First-principles data

[rVV10] MnRuSe2 (space group P-4m2), sheet, 1 layer: density of states N(E) averaged over approximately EF ± 0.2 eV = 0.539 states/eV per atom, spin polarization P close to the Fermi level = -9.19 %, highest spin moment of any atom = 2.636 Bohr magnetons
[r²SCAN+rVV10] AuSn4(010)/scandium nitride (100) interface: shortest interfacial contact distance = 2.23 angstrom, dipole potential step across the interface = 0.494 eV
[r²SCAN] Bi5Ru2O12 (space group C2/m): compression modulus = 118 GPa
[r²SCAN] CdHg4SSe4(100) slab (space group I-4m2), 4.3 Å film: surface energy = 0.19 J/m^2
[r²SCAN] Sr3PrRhO6 (space group R-3c): energy separation between the two highest valence bands = 0.00 eV
[GLLB-SC] half-Heusler ZrRhSb, +0.5% biaxial strain in the (110) plane: calculated smallest direct gap = 2.336 eV
[r²SCAN] TiNb2Si2 (space group P4/mbm): compression modulus = 191 GPa
[HSE06+D3] β-NaFeO2-type ZnGeN2: calculated direct band gap = 3.44 eV; vs observed: band gap = 3.2 eV (powder, diffuse reflectance at room temperature)
[r²SCAN] Pt3Ga (space group I4/mcm) (remark: has imaginary modes; without LO-TO splitting): maximum zone-center phonon frequency (no LO-TO splitting) = 226 cm⁻¹
[HSE] cubic BAs (space group F-43m), Si on As's site next to interstitial H (remark: shallow levels aren't counted): most positive stable net charge = 0 e, lowest stable charge state q_min = -2 e
[r²SCAN] SrMgIrO6 (space group P312): volume = 13.8 Å³ per atom
[GGA-PBEsol] Rh4Ni (space group I4/m): density of states N(E) averaged over approximately EF ± 0.4 eV = 1.497 states/eV per atom
[HSE] YHfAs (space group P4/nmm): volume = 22.0 Å³ per atom
[r²SCAN] Cd2ZrF8 (space group I-42m): enthalpy of formation = -3.19 eV/atom
[r²SCAN+rVV10] BaIr (space group P6_3/mmc): net spin moment = 0.43 Bohr magnetons per atom
[r²SCAN with HSE06 band edges] Mg2Mo3O8 (space group P63mc), interstitial Mo: number of unpaired spins in charge state +2 = 0.00, number of unpaired spins in charge state +1 = 1
[r²SCAN] Rb(HF)(H2PO4) (space group Pna2_1) (remark: signs depend on the cell's orientation): d31 coefficient for second-harmonic generation = 0.07 pm/V, d33 coefficient for second-harmonic generation = -0.05 pm/V, d32 coefficient for second-harmonic generation = -0.03 pm/V
[r²SCAN] Hf2PS (space group R3m): reflectance at 450 nm = 43 %, reflectance at 550 nm = 63 %, reflectance at 633 nm = 63 %, reflectance at 650 nm = 63 %
[r²SCAN] In2Sn2O7 (space group Fd-3m): electron density-of-states effective mass = 0.19 mₑ, Nc at room temperature = 2e+18 cm⁻³, energy separation to the next conduction band = 3.55 eV, effective mass of a hole (m*h) = 1.5 mₑ, hole density-of-states effective mass = 3.7 mₑ, valence band effective density of states Nv at room temperature = 1.8e+20 cm⁻³
[r²SCAN] Mg2Ag6Al (space group P42/mnm): reflectance at 450 nm = 68 %, reflectance at 550 nm = 71 %, reflectance at 633 nm = 78 %, reflectance at 650 nm = 79 %
[r²SCAN+rVV10] a-AlYSiON (19.5 at.% Al, 11.2 at.% Y, 10.8 at.% Si, 40.4 at.% O and 18.1 at.% N) (remark: a learned potential made the glass): density (d) = 3.673 g cm⁻³, E-modulus = 132.907 GPa, average cation CN = 4.718, mean bond distance = 1.977 angstrom, E_form = -2.693 eV/atom
[r²SCAN+SOC] Sc3AsTe3 (space group P2_1/m) (remark: The undoped crystal's own electrons and holes change the coefficient by 10 μV/K or more up to 10²⁰ per cm³ at 300 K, up to 10²¹ at 600 K and up to 10²¹ at 900 K, and the second set's often at heavier doping and lower temperature too. Those values, of which some even have their sign reversed, hang on the overlap, and on giving electrons and holes the same relaxation time. r2SCAN can close a real gap): thermoelectric power of the undoped crystal along its lowest-resistivity direction at room temperature = -9 μV/K, thermoelectric power of the undoped crystal along its lowest-resistivity direction at 600 K = -11 μV/K, thermoelectric power of the undoped crystal along its lowest-resistivity direction at 900 K = -11 μV/K, intrinsic thermopower along the second most conductive direction at room temperature = -5 μV/K, intrinsic thermopower along the second most conductive direction at 600 K = -18 μV/K, intrinsic thermopower along the second most conductive direction at 900 K = -25 μV/K
[r²SCAN+rVV10 and r²SCAN] Sr4OCl6 (space group P6_3mc): maximum TSM electromechanical coupling k² = 1.3 %, largest thin-film piezoelectric coefficient e31,f = 0.16 C/m², maximum energy harvesting figure of merit = 0.39 GPa
[r²SCAN] CuGa3 (space group P4/mmm): hyperbolic spectral bandwidth Δ(ħω) = 0.00 eV, interband ε2 averaged over 800–2500 nm = 69